bcc sodium (Na)
functional: DFT (PBEsol)
remark: doubtful
average linear thermal expansion coefficient at 300 K: 59.01 ppm/°C
Grüneisen constant γ at 300 K: 1.218
constant-pressure heat capacity at 300 K: 26.49 J/(mol K)
S(298.15 K): 49.17 J/(mol K)
observed: linear thermal expansion coefficient = 71 10⁻⁶/K (298 K, CRC Handbook value), Grüneisen parameter = 1.25 (298 K, from thermal expansion data), heat capacity = 6.74 cal/(mol K) (bcc, 293 K), standard entropy = 51.21 J/(mol K) (298 K)

CsCl-type LuHg
functional: DFT (PBEsol)
average linear thermal expansion coefficient at 300 K: 13.13 ppm/°C
Grüneisen constant γ at 300 K: 1.788
constant-pressure heat capacity at 300 K: 51.38 J/(mol K)
S(298.15 K): 106.22 J/(mol K)

rock salt sodium fluoride (NaF) (No. 225)
functional: DFT (PBE)
average linear thermal expansion coefficient at 300 K: 33.62 ppm/°C
Grüneisen constant γ at 300 K: 1.571
constant-pressure heat capacity at 300 K: 47.76 J/(mol K)
S(298.15 K): 53.54 J/(mol K)
observed: linear thermal expansion coefficient = 36 10⁻⁶/K (293 K), Grüneisen parameter = 1.51 (NaCl structure, from thermal data), heat capacity = 46.82 J/(mol K) (single crystal, 298.15 K), standard entropy = 51.2 J/(mol K) (cubic, 298 K)

Ru (Fm-3m)
functional: DFT (PBEsol)
average linear thermal expansion coefficient at 300 K: 7.575 ppm/°C
Grüneisen constant γ at 300 K: 2.597
constant-pressure heat capacity at 300 K: 24.67 J/(mol K)
S(298.15 K): 31.11 J/(mol K)
observed: Ru (P63/mmc): linear thermal expansion coefficient = 6.7 10⁻⁶/K (polycrystal, 273 to 373 K); Ru (hcp, P63/mmc): heat capacity = 24.06 J/(mol K) (298 K), standard entropy = 28.53 J/(mol K) (298 K)

B2 YIr
functional: PET-OMAD-S (machine-learned potential)
average linear thermal expansion coefficient at 300 K: 8.862 ppm/°C
Grüneisen constant γ at 300 K: 1.728
constant-pressure heat capacity at 300 K: 48.80 J/(mol K)
S(298.15 K): 78.34 J/(mol K)

rock salt strontium sulfide (SrS)
functional: PET-OMAD-S (machine-learned potential)
average linear thermal expansion coefficient at 300 K: 14.27 ppm/°C
Grüneisen constant γ at 300 K: 1.494
constant-pressure heat capacity at 300 K: 48.26 J/(mol K)
S(298.15 K): 68.92 J/(mol K)
observed: linear thermal expansion coefficient = 14 10⁻⁶/K (rock salt, 298 K), heat capacity = 48.7 J/(mol K) (298 K), standard entropy = 68.2 J/(mol K) (298.15 K, evaluated compilation)

B1 hafnium carbide (HfC)
functional: DFT (PBE)
average linear thermal expansion coefficient at 300 K: 5.706 ppm/°C
Grüneisen constant γ at 300 K: 1.633
constant-pressure heat capacity at 300 K: 38.48 J/(mol K)
S(298.15 K): 40.42 J/(mol K)
observed: linear thermal expansion coefficient = 6.4 10⁻⁶/K (cubic, 298 to 1273 K), heat capacity = 37.28 J/(mol K) (295.35 K, zone-refined), standard entropy = 40.1 J/(mol K) (298 K)

rock salt sodium bromide (NaBr) (No. 225), at a pressure of 4 GPa
functional: PET-OMAD-S (machine-learned potential)
average linear thermal expansion coefficient at 300 K: 22.99 ppm/°C
Grüneisen constant γ at 300 K: 1.519
constant-pressure heat capacity at 300 K: 49.32 J/(mol K)
S(298.15 K): 76.46 J/(mol K)
observed: NaBr (Fm-3m) at ambient pressure: linear thermal expansion coefficient = 42 10⁻⁶/K (300 K), Grüneisen parameter = 1.72, heat capacity = 51.38 J/(mol K) (298 K), standard entropy = 86.8 J/(mol K) (298.15 K, evaluated compilation)